Q: What does DFT-r2SCAN give for V2PtSrO8 in P-3m1?
A: The E_hull is 51 meV/atom, the cohesion energy is 5.52 eV per atom, the mass per unit volume is 4.78 g/cc and the formation energy per atom including spin-orbit coupling is -2.231 eV per atom.

Q: What does r2SCAN+rVV10 give for C14H12ClCoN11 in P21?
A: The ratio of bulk modulus to shear modulus is 2.12, the longitudinal sound velocity is 3.84 km s⁻¹, the sound velocity vT (shear mode) is 2.06 km s⁻¹, the Debye velocity is 2.30 km s⁻¹, the characteristic Debye temperature Θ is 315 K and the lower limit of lattice thermal conductivity is 0.93 W m⁻¹ K⁻¹.

Q: What does DFT-r2SCAN give for CuPtS2 in Pmna?
A: The bulk modulus is 106 GPa.

Task: estimate the DFT-r2SCAN result for MnRb3Cl5 in I4/mcm (on the lattice of Cs3MnCl5).
Answer: bulk modulus 7 GPa

Q: What does DFT-r2SCAN give for InZn4Ag8 in C2/m?
A: The silver 4d density of states at the Fermi energy per eV per silver atom is 0.037, the zinc 3d density of states at the Fermi energy per eV per zinc atom is 0.005, the indium 5s density of states at the Fermi energy per eV per indium atom is 0.069 and the indium 5p density of states at the Fermi energy per eV per indium atom is 0.55.

Q: What does r2SCAN+rVV10 give for MgB7 in Imma?
A: The bulk modulus is 192 GPa.

Q: What does HSE06+BSE give for CaAgAsO4 in Cmcm?
A: The Eb (lowest direct exciton) is 0.719 eV and the index of refraction n at a wavelength of 589 nm accounting for electron-hole attraction is 1.926.

Task: estimate the DFT-r2SCAN result for Zn2Ir4Sr3 in C2/m (remark: metallic, and in good metals electrons carry most of the heat).
Answer: ratio of bulk modulus to shear modulus 2.67, longitudinal sound velocity 3.77 km s⁻¹, sound velocity vT (shear mode) 1.88 km s⁻¹, Debye velocity 2.11 km s⁻¹, characteristic Debye temperature Θ 223 K and lower limit of lattice thermal conductivity 0.53 W m⁻¹ K⁻¹

Task: estimate the r2SCAN+SOC result for C9H7NO4 in P21.
Answer: valence-band spin splitting 0.00 meV and conduction-electron spin splitting 0.00 meV

Task: estimate the DFT-r2SCAN result for CdMgSi2Sb4 in I-4.
Answer: calculated energy band gap 1.0 eV

Q: What does r2SCAN with HSE06 band edges give for a F dopant on an O site in PtP2O6 in Pmna (site 8i at 0.11 0.26 0.83, in the growth that favours it most)?
A: The formation energy at the VBM for charge state +1 is 0.97 eV, the formation energy at the VBM for charge state 0 is 2.93 eV and the formation energy at the VBM for charge state -1 is 3.87 eV.

Task: estimate the DFT-r2SCAN result for CoFeNb in Imma.
Answer: net magnetic moment μ 1.5 μB per atom

Q: What does r2SCAN+U+rVV10 give for VRbBr3 in P-3c1?
A: The maximum spin moment within an atomic sphere is 2.54 μ_B, the average spin splitting in the highest 1 eV of occupied states is 0.002 eV, the mean spin splitting ⟨ΔEs⟩ of the empty bands (lowest 1 eV) is 0.008 eV and the energy of the most stable non-altermagnetic spin configuration with respect to the most stable altermagnetic one is 0.1 meV per magnetic atom.
As measured, VRbBr3 (P63cm) has an ordered moment of 1.53 μB (for V, at a low temperature, by neutron scattering).

Q: What does HSE06+SOC give for conduction-band electrons in Al2ZnSe3S in P1?
A: The (S²σ/τ)_max at T = 300 K is 7.7 ×10¹⁰ W/(m K² s), the (S²σ/τ)_max at T = 600 K is 28 ×10¹⁰ W/(m K² s) and the (S²σ/τ)_max at T = 900 K is 55 ×10¹⁰ W/(m K² s).

Q: What does r2SCAN, at 300 K with vibrations give for rock-salt ScN in Fm-3m?
A: The mean atomic volume at T = 300 K (r²SCAN, lattice vibrations included) is 11.50 Å^3/atom.
In the lab, it shows a volume of 11.46 Å³/atom (diffraction).

Q: What does DFT-r2SCAN give for BeNa4P2 in R-3m?
A: The formation energy from the elements is -0.5 eV per atom.

Q: What does DFT-r2SCAN give for Al2AuNi2 in P4/mbm?
A: The DOS at EF is 0.40 per eV per atom.

Q: What does DFT-PBEsol give for CdZn3Ca2Se4Te2 in P1?
A: The minimum optical phonon frequency ω_min at the Γ point (imaginary modes negative) is 39.87 cm-1, the average electronic part of the relative permittivity is 7.745 and the mean long-wavelength refractive index is 2.783.

Q: What does DFT-PBEsol give for Ru3V in Pm-3m?
A: The density of states within about 0.4 eV of the Fermi energy is 1.130 states/eV per atom, the Hill-averaged shear modulus GH is 152.3 GPa, the E_Hill is 391.9 GPa, the C11 is 441.3 GPa, the C12 is 239.0 GPa and the C44 is 200.4 GPa.

Task: estimate the r2SCAN+rVV10 result for Fm-3m Ag(100) on Pbca PdSe2(001).
Answer: minimum interfacial distance 2.69 Å and potential step due to the interface dipole -0.398 eV

Q: What does DFT-r2SCAN give for Ti3Bi2La2O12 in Fmm2?
A: The pressure coefficient of the highest-frequency mode is 5.6 cm-1/GPa, the mode Grüneisen parameter of the highest-frequency phonon is 0.65 and the modulus of volume elasticity is 97 GPa.

Task: estimate the DFT-r2SCAN result for SnGaSr in P63/mmc.
Answer: calculated energy band gap 0.0 eV

Task: estimate the DFT-r2SCAN result for Cu4PdCa2Ge3 in P-4m2.
Answer: closest Cu–Ge contact distance 2.36 Å, closest Pd–Cu contact distance 2.50 Å and closest Ca–Cu contact distance 3.12 Å

Q: What does DFT-HSE06 give for NiCuV in P-6m2?
A: The density of states within about 0.2 eV of the Fermi energy is 0.662 states/eV per atom and the ⟨vF⟩ is 3.961 10⁵ m/s.

Q: What does DFT-r2SCAN give for Sc3MgSi in I4/mmm?
A: The cell volume per atom is 22 Å^3/atom.

Q: What does DFT-r2SCAN give for Ga4PdMg5 in P4/mmm?
A: The cell volume per atom is 18 Å^3/atom.

Q: What does DFT-r2SCAN give for PuRhBaS3 in Cmcm?
A: The plutonium 5f band centre (filled states only, Fermi level at zero) is -1.37 eV, the electron occupation of the 3p subshell per sulfur atom is 4.7 and the sulfur 3p band centre (filled states only, Fermi level at zero) is -3.65 eV.

Q: What does DFT-r2SCAN give for Y3CuS in Pnma?
A: The reflectance at 450 nm is 32 %, the reflectance at 550 nm is 44 %, the reflectance at 633 nm is 51 % and the reflectance at 650 nm is 52 %.

Task: estimate the DFT-r2SCAN result for Ag2KPS4 in I-42m.
Answer: strongest IR peak position 522 cm-1, infrared intensity IIR of the strongest IR-active phonon 988 km/mol, total infrared intensity 2213 km/mol and ωLO,max 546 cm-1

Task: estimate the DFT (LDA) result for ZrTi3O in Pm-3m.
Answer: density of states within about 0.2 eV of the Fermi energy 0.836 states/eV per atom, Hill-averaged shear modulus GH 68.50 GPa, E_Hill 180.1 GPa, C11 229.6 GPa, C12 128.2 GPa and C44 83.85 GPa

Q: What does r2SCAN+rVV10 with HSE06 band edges give for a Li dopant on a Cd site in CdHgTe2 in P3m1 (in the growth that favours it most)?
A: The formation energy at the VBM for charge state +1 is 1.38 eV, the formation energy at the VBM for charge state 0 is 0.60 eV and the formation energy at the VBM for charge state -1 is 0.64 eV.

Q: What does r2SCAN+rVV10 and r2SCAN give for InPSe2S2 in C2?
A: The electron Fröhlich coupling constant is 1.43, the polaronic binding energy of a conduction electron is 35 meV, the electron polaron effective mass is 1.1 m_0, the Fröhlich coupling constant α for holes is 1.28, the polaron binding energy for holes is 31 meV and the polaron mass for holes is 0.88 m_0.